crystal	symmetry	case	method	remark	computed band gap [eV]	expt.
PbHg4Se2Te3	C2/m	-	v2-sregTM	-	0.00	-
SrMnAsF	P4/nmm	-	r2SCAN+U	-	1.55	-
Ra2CaWO6	Fm-3m	(110) surface, 12.0 Å film	HSE06	-	3.77	-
Zn₃CdO₂S₂	C2	-	DSH	-	2.69	-
MgAsS₂Br	C2/m	-	HSE06	-	2.14	-
BaAl₂Ge₂	Fmmm	-	HSE06	doubtful: it relaxed to a cell whose proportions differ from the given one's by over 8%	0.00	-
LaScP2O2N4	C2/c	-	HSE06	-	4.66	-
ordered In₀.₂Al₀.₈Sb	R3m	-	DD-PBE0	-	1.29	-
CeMn₂B₆	Immm	-	r2SCAN	-	0.00	-
ZnInAlTe₄	I4̄	-	HISS+SOC	-	1.94	-
Er₂AlSi₃	Pnma	-	r2SCAN	4f levels left out	0.00	-
NaBiSn₂O₆	R3	-	PBEsol	-	2.02	-
In₂Al₂As₃Bi	Amm2	-	r2SCAN0	-	0.66	-
Li3In	I4/mmm	-	r2SCAN+SOC	-	0.00	-
C₂₈H₂₄N₂O₄S₄	P1̄	at 1 GPa	HSEsol	-	1.59	-
tetragonal SrSnO₃	-	-	HSE06	-	3.50	SrSnO3 (Pnma): band gap = 3.9 eV (powder, 295 K, UV-Vis-NIR reflectance)